Calculated properties

Ir1 Pd2 Sb6 in P-31m, trigonal by r2SCAN meta-GGA → Vzz at the Pd nucleus 1.83 ×10²¹ V/m², EFG asymmetry parameter η at the Pd site 0.00, unsigned quadrupole coupling constant (QCC) of Pd 29.1 MHz, highest Pd NQR frequency 8.74 MHz, Vzz at the Sb nucleus 15.1 ×10²¹ V/m², EFG asymmetry parameter η at the Sb site 0.51
Pt4SeS3 in P-4m2, at 300 K by r2SCAN meta-GGA → third-order force as a percentage of the second-order force for classical thermal displacements 14, percentage contribution of four-phonon processes to the scattering of heat-carrying phonons 7, percentage contribution of tunneling to thermal conductivity 0.00
C32H22CuF2N6S4 in C2/m, monoclinic by r2SCAN+rVV10 → formation energy per atom 0.02 eV atom⁻¹
Ca2Ag3AuGe2S8 in P2 by r2SCAN meta-GGA (remark: doubtful: the cell and its end members may not have kept one structure) → energy of mixing ΔE_mix (reference states: CaAg2GeS4 and CaAu2GeS4, both in space group I222) 5.462 meV per atom
Li1 Na1 Pa1 Te3 in Cmcm, orthorhombic by r2SCAN+rVV10 → energy above the ground-state hull 42 meV per atom, energy of cohesion 3.95 eV atom⁻¹, crystal density 5.79 g/cm³, heat of formation with spin-orbit effects included -1.091 eV atom⁻¹
Pa1 Rb3 S6 Sc2 in C2/m, monoclinic by r2SCAN+rVV10 → theoretical E_gap with SO coupling 0.00 eV
Mg1 Se1 in Pmmn, orthorhombic, Ca_Mg center (site 2 of 2), 1 in 24 by DD-r2SCANH → theoretical maximum gap around the Fermi energy 4.626 eV, theoretical energy gap between occupied and unoccupied states 4.626 eV; vs observed: undoped Mg1 Se1 (zincblende, F-43m): band gap = 4.0 eV
Cs2RbHoF6 in P21/c by r2SCAN meta-GGA → me* at 7° from a 0.50 m_e, electron mass transverse to that direction 0.48 m_e
Al1 Nd1 Pt1 in Pnma, orthorhombic by r2SCAN meta-GGA → highest phonon energy ħω_max 34 meV
Br in P21/c, monoclinic by r2SCAN+D3(BJ) → cell volume per atom 32.0 Å³/atom; vs observed: Br (Cmce): volume = 32.99 Å³/atom (170 K, diffraction)
HfO2 in Pca21, Si on Hf's site next to interstitial O by HSE06 hybrid DFT (remark: the host may rearrange around O_i(+2)) → association energy (isolated defects minus complex) for Si_Hf^0 + O_i^2+ → (Si_Hf–O_i)^2+ 1.38 eV
TmIrSn in P-62m by r2SCAN meta-GGA → real part ε1 of the complex permittivity for 633 nm light 6.4, imaginary part of the dielectric function at 633 nm 11
Mo2 Re2 S5 Se3 in Pm, monoclinic by HSE06+D3(BJ) → theoretical bandgap energy 0.00 eV
Ag2 F7 Ti1 in C2/c, monoclinic by HSE06 hybrid DFT → theoretical smallest direct band-gap energy Eg,dir 1.00 eV
Mn6 Pt1 Rh1(113) slab in P4/mmm, tetragonal by r2SCAN meta-GGA → electron work function 4.38 eV
In1 P1 S3 Se1 in P1, triclinic, holes by HSE06 with spin–orbit coupling → peak thermoelectric power factor per relaxation time at 300 K 8.5 ×10¹⁰ W/(m K² s), peak thermoelectric power factor per relaxation time at 600 K 22 ×10¹⁰ W/(m K² s), peak thermoelectric power factor per relaxation time at 900 K 31 ×10¹⁰ W/(m K² s)
S1 Se2 Sn4 Te1 in P4/mmm, tetragonal by HSE06 hybrid DFT (remark: doubtful: it includes the strain energy of another functional's geometry) → formation energy per atom -0.32 eV atom⁻¹
Cu2 Pd3 Sn1 in Cmmm, orthorhombic by r2SCAN meta-GGA → theoretical bandgap energy 0.00 eV
RhTeS in P21/c by r2SCAN meta-GGA → L* (CIELAB colour) 74, CIELAB red-green coordinate a* 0.00, CIELAB b* (+ yellow, − blue) -2, C* (CIELAB color) 2
Y2Ru3Pt in R-3m by r2SCAN meta-GGA → ⟨V_Bader⟩(Y) 14.3 Å^3, ⟨V_Bader⟩(Ru) 18.9 Å^3, ⟨V_Bader⟩(Pt) 21.9 Å^3
Ca1 Cu1 Ge1 Si2 Sr1 in Fmmm, orthorhombic by r2SCAN meta-GGA → compression modulus 67 GPa
wurtzite AlN in P63mc, Pt on Al's site by HSE06 hybrid DFT → (-/2-) level relative to the valence band maximum 3.62 eV, (-/2-) level's depth below the conduction band minimum 1.98 eV, (2-/3-) level relative to the valence band maximum 4.33 eV, (2-/3-) level's depth below the conduction band minimum 1.27 eV
Sr2MgAg3Bi4 in P-4m2 by r2SCAN+rVV10 → orbital-resolved DOS at EF for Sr 4d (eV⁻¹ per Sr atom) 0.11, orbital-resolved DOS at EF for Ag 4d (eV⁻¹ per Ag atom) 0.025, orbital-resolved DOS at EF for Bi 6s (eV⁻¹ per Bi atom) 0.024, orbital-resolved DOS at EF for Bi 6p (eV⁻¹ per Bi atom) 0.19
CuMnSnS4 in Imma by r2SCAN meta-GGA → maximum phonon wavenumber 362 cm⁻¹, DOS-weighted average phonon frequency ωav 201 cm⁻¹, Debye temperature θD from the average phonon frequency 385 K, maximum phonon gap width Δω_max 0 cm⁻¹, zero-point energy 37.4 meV per atom, cv at 298 K 0.437 J/g·K